DFT results

HSE06 predicts that LuO4Ta in I41/a has a computed minimum vertical gap between the valence and conduction bands of 6.16 eV, a bandgap calculated with spin–orbit coupling (SOC) of 6.03 eV and a computed lowest direct bandgap including spin-orbit interaction of 6.14 eV. HSE06 gives Ba2H6V in Fm-3m a computed minimum vertical gap between the valence and conduction bands of 3.05 eV. r2SCAN+U predicts that BrCl2MnNa in Cmcm has a computed minimum vertical gap between the valence and conduction bands of 4.07 eV. HSE06 predicts that Ba2NPZn in P21/m has a computed minimum vertical gap between the valence and conduction bands of 1.50 eV and a bandgap calculated with spin–orbit coupling (SOC) of 1.43 eV. HSE06 gives As2K2Sn in Ibam a computed minimum vertical gap between the valence and conduction bands of 1.86 eV, a bandgap calculated with spin–orbit coupling (SOC) of 1.72 eV and a computed lowest direct bandgap including spin-orbit interaction of 1.79 eV. HSE06 predicts that Ba2BrH3 in P-3m1 has a computed minimum vertical gap between the valence and conduction bands of 3.44 eV and a bandgap calculated with spin–orbit coupling (SOC) of 3.09 eV. HSE06 gives Br5FrK4 in Immm a computed minimum vertical gap between the valence and conduction bands of 5.28 eV, a bandgap calculated with spin–orbit coupling (SOC) of 5.05 eV and a computed lowest direct bandgap including spin-orbit interaction of 5.11 eV. r²SCAN predicts that half-Heusler BiHoNi (remark: 4f levels left out) has a computed minimum vertical gap between the valence and conduction bands of 0.81 eV, a bandgap calculated with spin–orbit coupling (SOC) of 0.24 eV and a computed lowest direct bandgap including spin-orbit interaction of 0.79 eV. HSE06 gives NbO6ScSr2 in C2/m a computed minimum vertical gap between the valence and conduction bands of 4.57 eV and a bandgap calculated with spin–orbit coupling (SOC) of 4.49 eV. HSE06 predicts that CsGa2O16P5 in Pc has a computed minimum vertical gap between the valence and conduction bands of 6.72 eV and a bandgap calculated with spin–orbit coupling (SOC) of 6.72 eV. HSE06 predicts that orthorhombic CrHoO3 (remark: 4f levels left out) has a computed minimum vertical gap between the valence and conduction bands of 4.51 eV. Experiment gives CrHoO3 (Pnma) a band gap of 3.26 eV (orthorhombic GdFeO3-type perovskite, powder, 300 K, UV-Vis-NIR absorption). HSE06 gives Ba3MnSb2O9 in P-3m1 a computed minimum vertical gap between the valence and conduction bands of 0.95 eV and a bandgap calculated with spin–orbit coupling (SOC) of 0.72 eV. HSE06 predicts that H8P4Si in P21/c has a computed minimum vertical gap between the valence and conduction bands of 4.45 eV and a bandgap calculated with spin–orbit coupling (SOC) of 4.28 eV. HSE06 gives CsMgSe3Y in Cmcm a computed minimum vertical gap between the valence and conduction bands of 3.39 eV and a bandgap calculated with spin–orbit coupling (SOC) of 3.19 eV. HSE06 gives Cl6Cs2CuIn in Fm-3m a computed minimum vertical gap between the valence and conduction bands of 1.53 eV, a bandgap calculated with spin–orbit coupling (SOC) of 1.51 eV, a ρ of 3.96 g/cm3 and an E_compound − E_competing phases of 41 meV/atom. HSEsol gives Pt2RbS3 in R-3m a computed minimum vertical gap between the valence and conduction bands of 2.21 eV, a bandgap calculated with spin–orbit coupling (SOC) of 2.11 eV, a ρ of 6.65 g/cm3 and an E_compound − E_competing phases of -61 meV/atom.